Within r2SCAN+U, Co₂O(AsO₄) (C2/c) (remark: the magnetic order is undecided) is found to have a maximum local magnetic moment of 2.64 μ_B, a magnetization of 0.26 T, a magnitude of the spin polarisation P at the Fermi energy of 100 % and a min(E_non-FM) − EFM of -1.6 meV per magnetic atom. Within r2SCAN, Be₂CoMnO₄ (I4̄) is found to have a maximum local magnetic moment of 3.82 μ_B, a magnetization of 0.32 T and a min(E_non-FM) − EFM of -222.4 meV per magnetic atom. LiCuMnSe₂ (I4̄) was studied in r2SCAN, where its maximum local magnetic moment equals 4.18 μ_B, its magnetization equals 0.00 T and its min(E_non-FM) − EFM equals -97 meV per magnetic atom. CePt₂Sn₂ (P4/nmm) was studied in r2SCAN (remark: the magnetic order is undecided), where its maximum local magnetic moment equals 1.05 μ_B and its magnitude of the spin polarisation P at the Fermi energy equals 8 %. Within r2SCAN, Fe3N (C2221) is found to have a maximum local magnetic moment of 2.55 μ_B, a magnetization of 0.00 T, a magnitude of the spin polarisation P at the Fermi energy of 0.0 % and a min(E_non-FM) − EFM of -28 meV per magnetic atom. As measured, Fe3N (P6322) has an ordered moment of 2.2 μB (powder, for Fe, 4.2 K, time-of-flight neutron diffraction). As measured, Fe3N (ε, P6322) has a saturation magnetisation of 1.407 T (298 K). Ca₄Mn₃SnO₁₂ (P2₁/c) was studied in r2SCAN+U (remark: the magnetic order is undecided), where its maximum local magnetic moment equals 2.61 μ_B, its magnetization equals 0.16 T and its min(E_non-FM) − EFM equals -9 meV per magnetic atom. Within r2SCAN, CoRhF₆ (R3̄) is found to have a maximum local magnetic moment of 2.98 μ_B, a magnetization of 0.49 T and a min(E_non-FM) − EFM of 4 meV per magnetic atom. Within r2SCAN, Li₂ReO₄ (Cmce) is found to have a maximum local magnetic moment of 0.28 μ_B, a magnetization of 0.00 T and a min(E_non-FM) − EFM of -59.7 meV per magnetic atom. Within r2SCAN, MoMn2B4 (Immm) is found to have a maximum local magnetic moment of 2.21 μ_B, a magnetization of 0.83 T, a magnitude of the spin polarisation P at the Fermi energy of 23 % and a min(E_non-FM) − EFM of 13 meV per magnetic atom. Within r2SCAN, Cs2KCeCl6 (Fm-3m) is found to have a maximum local magnetic moment of 0.99 μ_B, a magnetization of 0.03 T and a min(E_non-FM) − EFM of 0.0 meV per magnetic atom. Ba₂Pd₃O₄Br₂ (I4/mmm) was studied in r2SCAN (remark: the magnetic order is undecided), where its maximum local magnetic moment equals 0.07 μ_B, its magnetization equals 0.02 T, its magnitude of the spin polarisation P at the Fermi energy equals 44 % and its min(E_non-FM) − EFM equals 1 meV per magnetic atom. Lu₂Sc₅Cr₃N₁₀ (C2) was studied in HSE06+D3, where its maximum local magnetic moment equals 2.51 μ_B, its magnetization equals 0.00 T and its min(E_non-FM) − EFM equals -89 meV per magnetic atom. Lu₂Mg₂Co₁₅ (R3̄m) was studied in r2SCAN, where its maximum local magnetic moment equals 1.85 μ_B, its magnetization equals 1.12 T, its magnitude of the spin polarisation P at the Fermi energy equals 56 % and its min(E_non-FM) − EFM equals 132 meV per magnetic atom. Within r2SCAN, AuP₂O₆ (Pbam) is found to have a maximum local magnetic moment of 0.53 μ_B, a magnetization of 0.00 T and a min(E_non-FM) − EFM of -49 meV per magnetic atom. Within PBE, LaFeRh₄ (Cmmm) is found to have a maximum local magnetic moment of 2.67 μ_B, a magnetization of 0.00 T, a magnitude of the spin polarisation P at the Fermi energy of 0.0 % and a min(E_non-FM) − EFM of -6 meV per magnetic atom. Within r2SCAN, K3Mo6O16 (Pmma) (remark: the magnetic order is undecided) is found to have a maximum local magnetic moment of 0.40 μ_B, a magnetization of 0.00 T and a magnitude of the spin polarisation P at the Fermi energy of 0.0 %.